Calculated properties

When TlPbCuSiO4 [P21/c] is calculated with r²SCAN+U, the density is 6.81 g/cm³. When paraelectric barium aluminum oxide ((0001)-plane biaxial strain: -1.2%) is calculated with optPBE-vdW (remark: doubtful), the hole mass (harmonic mean over directions) is 2.174 m_e. We ran r²SCAN+rVV10 shifted to the HSE06 gap on Al₂GeTe₄ [No. 82] and found that its calculated onset above band gap is 0.99 eV, its onset of direct absorption at 10 per μm is 1.95 eV, its direct absorption at 589 nm is 63 per μm and its efficiency of an ideal solar cell 0.5 μm thick by direct absorption is 9.2 %. When (Al₂O₃)₀.₈₄(Nb₂O₅)₀.₁₆ glass is calculated with r²SCAN+rVV10 (remark: a learned potential made the glass; this method failed its lab check; its conductivities tend to be low), the Allen-Feldman thermal conductivity at 300 K is 1.34 W/(m K) and the thermal diffusivity at 300 K is 0.534 mm²/s. We ran vdW-DF-cx on half-Heusler IrTiSb [No. 216] (P = 2 GPa) and found that its lowest optical phonon at the zone centre (negative if imaginary) is 198.2 cm⁻¹. We ran r²SCAN with spin–orbit coupling on AgYCaSe₃ [No. 11] (remark: The undoped crystal's own electrons and holes change the coefficient by 10 μV/K or more up to 10¹⁸ per cm³ at 900 K, and the second set's often at heavier doping and lower temperature too. Those values hang on the gap, and on giving electrons and holes the same relaxation time. r2SCAN usually makes a gap too narrow. HSE06 gives these bands a gap of 1.52 eV) and found that its undoped conductivity over relaxation time (best conducting, 600 K) is 0.00030 ×10¹⁸ per Ω m s, its undoped conductivity over relaxation time (best conducting, 900 K) is 0.017 ×10¹⁸ per Ω m s, its undoped conductivity over relaxation time (second, 600 K) is 0.00018 ×10¹⁸ per Ω m s, its undoped conductivity over relaxation time (second, 900 K) is 0.010 ×10¹⁸ per Ω m s, its undoped conductivity over relaxation time (third, 600 K) is 2.8e-05 ×10¹⁸ per Ω m s and its undoped conductivity over relaxation time (third, 900 K) is 0.0014 ×10¹⁸ per Ω m s. We ran r²SCAN with spin–orbit coupling on hole transport in GeTeSe [No. 71] (remark: The undoped crystal's own electrons and holes change the coefficient by 10 μV/K or more up to 10²¹ per cm³ at 300 K, up to 10²¹ at 600 K and up to 10²¹ at 900 K, and the second set's often at heavier doping and lower temperature too. Those values hang on the overlap, and on giving electrons and holes the same relaxation time. r2SCAN can close a real gap) and found that its Seebeck coefficient at 900 K (doping 1e+18 per cm³) is 4 μV/K, its Seebeck coefficient at 900 K (doping 1e+19 per cm³) is 4 μV/K, its Seebeck coefficient at 900 K (doping 1e+20 per cm³) is 7 μV/K and its Seebeck coefficient at 900 K (doping 1e+21 per cm³) is 30 μV/K. When germanium incorporated on the indium sublattice (Ge_In) (site 2 of 2) in indium orthovanadate-I (1/4 substitution) is calculated with HSE, the calculated widest gap near the Fermi level is 1.796 eV, the calculated gap between filled and empty levels is 1.159 eV, the net spin moment of the cell is 1 μB and the largest spin moment on one atom is 0.198 μB. When Zn₄RuTi₅ [No. 123] is calculated with r²SCAN, the shear modulus is 64.6 GPa, the Young's modulus is 166 GPa, the Poisson ratio is 0.29, the density is 6.64 g/cm³ and the hydrostatic bulk modulus is 124 GPa. We ran r²SCAN+rVV10 shifted to the HSE06 gap on RbS₂ [No. 122] and found that its onset of direct absorption at 1 per μm is 3.19 eV, its calculated onset above band gap is 0.18 eV, its onset of direct absorption at 10 per μm is 3.77 eV, its direct absorption at 589 nm is 0.00 per μm and its efficiency of an ideal solar cell 0.5 μm thick by direct absorption is 3.1 %. We ran r²SCAN+rVV10 on elemental bismuth (Bi) [No. 65] and found that its absorption of a small sphere in water (400 to 700 nm) is 2.0 μm²/μm³ and its absorption of a small sphere in water (700 to 1350 nm) is 0.40 μm²/μm³. When n-type carriers in dolomite-type MgSnB₂O₆ is calculated with r²SCAN with spin–orbit coupling, the Seebeck coefficient at 900 K (doping 1e+18 per cm³) is -608 μV/K, the Seebeck coefficient at 900 K (doping 1e+19 per cm³) is -411 μV/K, the Seebeck coefficient at 900 K (doping 1e+20 per cm³) is -221 μV/K and the Seebeck coefficient at 900 K (doping 1e+21 per cm³) is -81 μV/K. When beta-calcium orthosilicate is calculated with r²SCAN, the calculated least direct gap is 5.64 eV. We ran r²SCAN+rVV10 on PaYSe₄ [No. 12] and found that its mean on site force constant (Y) is 124 N/m, its mean on site force constant (Pa) is 240 N/m and its mean on site force constant (Se) is 98 N/m. When SrGeCl [R-3m] is calculated with GGA-PBEsol (remark: without LO-TO splitting), the top optical phonon is 217 cm⁻¹. We ran r²SCAN+rVV10 on Cmcm HfGe2(010) on P21/c Sr2B2O5(001) and found that its shortest distance across is 2.16 Å and its interface dipole is 2.76 eV. When TiGa₂O₅ [No. 4] is calculated with r²SCAN (remark: signs depend on the cell's orientation), the Pockels coefficient (r22) is -1.35 pm/V, the Pockels coefficient (r43) is -1.03 pm/V, the Pockels coefficient (r52) is -0.97 pm/V, the Pockels coefficient (r61) is -0.94 pm/V, the Pockels coefficient (r41) is 0.31 pm/V and the Pockels coefficient (r12) is -0.20 pm/V. When FeBi₂₅O₃₉ [No. 146] is calculated with r²SCAN+U, the energy of formation is -1.38 eV per atom. In experiments on FeBi25O39 (I23), the formation enthalpy is -7701 kJ/mol (298.15 K, solution calorimetry). We ran DFT-LDA on B2 FeCo [No. 221] and found that its density of states within about 0.2 eV of the Fermi level is 0.893 states/eV per atom, its mean Fermi velocity is 3.012 10⁵ m/s, its spin polarisation near the Fermi level is -70.16 % and its largest spin moment on one atom is 2.636 μB. In experiments on it, the ordered moment is 2.9 μB (for Fe). When Al2HfO5 [Cmcm] is calculated with HSE, the calculated band gap is 6.82 eV. When fluorine incorporated on the oxygen sublattice (F_O) in Y₃LaO₆ [No. 5] (growth environment most conducive to this defect, lattice site 4c (0.16, 0.41, 0.02)) is calculated with r²SCAN with HSE06 band edges (remark: further charges may be stable), the formation energy with Fermi level in mid gap is -1.20 eV. When MgAu2F8 [P21/c] is calculated with r²SCAN, the mean phonon frequency (Mg) is 318 cm-1, the mean phonon frequency (Au) is 147 cm-1 and the mean phonon frequency (F) is 322 cm-1. When CsRbFe2Br8 [P-1] is calculated with r²SCAN+U+rVV10, the field gradient Vzz (Cs) is 5.72 ×10²¹ V/m², the field gradient's asymmetry (Cs) is 0.96, the quadrupole coupling size (Cs) is 0.474 MHz, the highest NQR line (Cs) is 0.092 MHz, the field gradient Vzz (Rb) is -3.19 ×10²¹ V/m² and the field gradient's asymmetry (Rb) is 0.69. When Zn₂Au₂YLa₂Si₄ [No. 71] is calculated with r²SCAN, the volume is 20.4 Å³ per atom. We ran r²SCAN+rVV10 on Ba2In3Bi2 [C2/m] and found that its field gradient Vzz (Ba) is 1.89 ×10²¹ V/m², its field gradient's asymmetry (Ba) is 0.14, its quadrupole coupling size (Ba) is 10.8 MHz, its highest NQR line (Ba) is 5.42 MHz, its field gradient Vzz (Bi) is 48.9 ×10²¹ V/m² and its field gradient's asymmetry (Bi) is 0.58. We ran GGA-PBEsol on CoLiN [No. 31] and found that its density of states within about 0.2 eV of the Fermi level is 0.493 states/eV per atom. When ZnPdY [No. 12] is calculated with r²SCAN, the interband ε2 (3 eV) is 8.4 and the interband ε2 (5 eV) is 5.0. When PdNiY₂ [No. 11] is calculated with r²SCAN, the elastic constant (C11) is 117 GPa, the elastic constant (C12) is 85.9 GPa, the elastic constant (C13) is 55.9 GPa, the elastic constant (C22) is 116 GPa, the elastic constant (C23) is 79.9 GPa and the elastic constant (C33) is 102 GPa. We ran HSE06 with spin–orbit coupling on hole transport in ZnCd₅O₆ [No. 12] and found that its Seebeck coefficient at 900 K (doping 1e+18 per cm³) is 537 μV/K, its Seebeck coefficient at 900 K (doping 1e+19 per cm³) is 656 μV/K, its Seebeck coefficient at 900 K (doping 1e+20 per cm³) is 462 μV/K and its Seebeck coefficient at 900 K (doping 1e+21 per cm³) is 265 μV/K. We ran r²SCAN+rVV10 on the (121) face of SnAg₃Ge₃SiP₆ [No. 8] (remark: may be polar) and found that its surface energy is 1.02 J/m². When ReSnSe₄ [No. 10] is calculated with r²SCAN, the density of states within about 0.2 eV of the Fermi level is 0.485 states/eV per atom, the spin polarisation near the Fermi level is 5.65 % and the largest spin moment on one atom is 1.798 μB. We ran r²SCAN+rVV10 on monolayer Bi2Se3 on Ti(10-10) (remark: the sheet didn't stay whole) and found that its unrelaxed work of separation is 6.063 J/m², its spacing is 1.102 Å, its work function of the contact is 3.846 eV and its change of vacuum level on adding the sheet is 1.328 eV.